Computed values

Calculations on V8O (space group P42/mnm) with r2SCAN, harmonic, at constant volume yield a harmonic heat capacity at 298 K by r2SCAN of 194.4 J/(mol K). With r²SCAN, we obtain for PtV₅ (space group C2/m, no. 12) an energy above hull of 50 meV/atom, a cohesive energy of 5.16 eV/atom, a states at Fermi level of 0.65 per eV per atom, an unenhanced Sommerfeld coefficient of 9.12 mJ/(mol K²), a density of 9.26 g/cm³ and a formation energy with spin-orbit coupling of -0.327 eV/atom. With PBEsol+DMFT, we obtain for the RhCu₂Se₄(001) surface (space group P2/m, no. 10) (11.4 Å thin film) an electronic heat capacity coefficient γ of 7.119 mJ/(mol K²). With PBEsol+DMFT, we obtain for PdSrP (space group I4₁md, no. 109) an electronic heat capacity coefficient γ of 2.931 mJ/(mol K²). With r2SCAN+U, we obtain for CoCs₂F₆ (space group Fm3̄m, no. 225) an isochoric heat capacity (50 K) of 71.1 J/(mol K), an isochoric heat capacity (100 K) of 112.5 J/(mol K), an isochoric heat capacity (200 K) of 164.7 J/(mol K), an isochoric heat capacity (298 K) of 189.9 J/(mol K), an isochoric heat capacity (600 K) of 214.2 J/(mol K) and an isochoric heat capacity (1000 K) of 220.5 J/(mol K). With r2SCAN+U+rVV10, quasi-harmonic to first order, at constant pressure, with the electrons' part, if any, we obtain for Ni2GeO4 (space group Fd-3m) a heat capacity at constant pressure at 300 K by r2SCAN+U of 130.2 J/(mol K). With r²SCAN, we obtain for Ti4NbS8 (space group R-3m) an energy above hull of 63 meV/atom, a cohesive energy of 5.25 eV/atom, a states at Fermi level of 0.49 per eV per atom, an unenhanced Sommerfeld coefficient of 15.1 mJ/(mol K²) and a density of 3.82 g/cm³. With r²SCAN, we obtain for Cu₃NiY₃ (space group C2/m, no. 12) an energy above hull of 19 meV/atom, a cohesive energy of 4.36 eV/atom, a states at Fermi level of 0.60 per eV per atom, an unenhanced Sommerfeld coefficient of 10.01 mJ/(mol K²) and a density of 6.19 g/cm³. Calculations on Li₃NaSi₆ (space group Pnma, no. 62) with r²SCAN yield an isochoric heat capacity (50 K) of 29 J/(mol K), an isochoric heat capacity (100 K) of 95 J/(mol K), an isochoric heat capacity (200 K) of 180 J/(mol K), an isochoric heat capacity (298 K) of 213 J/(mol K), an isochoric heat capacity (600 K) of 239 J/(mol K) and an isochoric heat capacity (1000 K) of 246 J/(mol K). With r2SCAN+rVV10, we obtain for a-Si₃₉.₇Al₃O₄N₅₃.₃ (remark: a learned potential made the glass) a vibrational entropy at 300 K of 1.202 k_B per atom and a zero-point energy of 111 meV/atom. With PBEsol+DMFT, we obtain for TiWSiC₃ (space group P3m1, no. 156) an electronic heat capacity coefficient γ of 6.798 mJ/(mol K²). Calculations on a-Si₀.₇₅₉N₀.₂₄₁:H (21 at.% H, 2.312 g/cm3) with r2SCAN+rVV10 (remark: a learned potential made the glass) yield a vibrational entropy at 300 K of 1.70 k_B per atom and a zero-point energy of 110 meV/atom. With r²SCAN, we obtain for Pt₆PdRh (space group P4/mmm, no. 123) an energy above hull of 0.0 meV/atom, a cohesive energy of 5.49 eV/atom, a states at Fermi level of 1.17 per eV per atom, an unenhanced Sommerfeld coefficient of 22.00 mJ/(mol K²), a density of 18.96 g/cm³ and a formation energy with spin-orbit coupling of -0.032 eV/atom. Calculations on Ti2MoVN4 (space group P3m1) with PBEsol+DMFT yield an electronic heat capacity coefficient γ of 16.576 mJ/(mol K²). Calculations on Pd₂CaGe₂ (space group I4/mmm, no. 139) with PBEsol+DMFT yield an electronic heat capacity coefficient γ of 5.905 mJ/(mol K²). In experiments on Pd2CaGe2 (I4/mmm), the Sommerfeld coefficient is 8.8 mJ/(mol K²) (from 0.45 to 4.0 K, from the heat capacity, on a single crystal). Calculations on HfNiCl₆ (space group P3̄1c, no. 163) with r2SCAN+U+rVV10 yield a vibrational entropy (50 K) of 34.4 J/(mol K), a vibrational entropy (100 K) of 94.4 J/(mol K), a vibrational entropy (200 K) of 196.8 J/(mol K), a vibrational entropy (298 K) of 268.0 J/(mol K), a vibrational entropy (600 K) of 401.6 J/(mol K) and a vibrational entropy (1000 K) of 502.4 J/(mol K).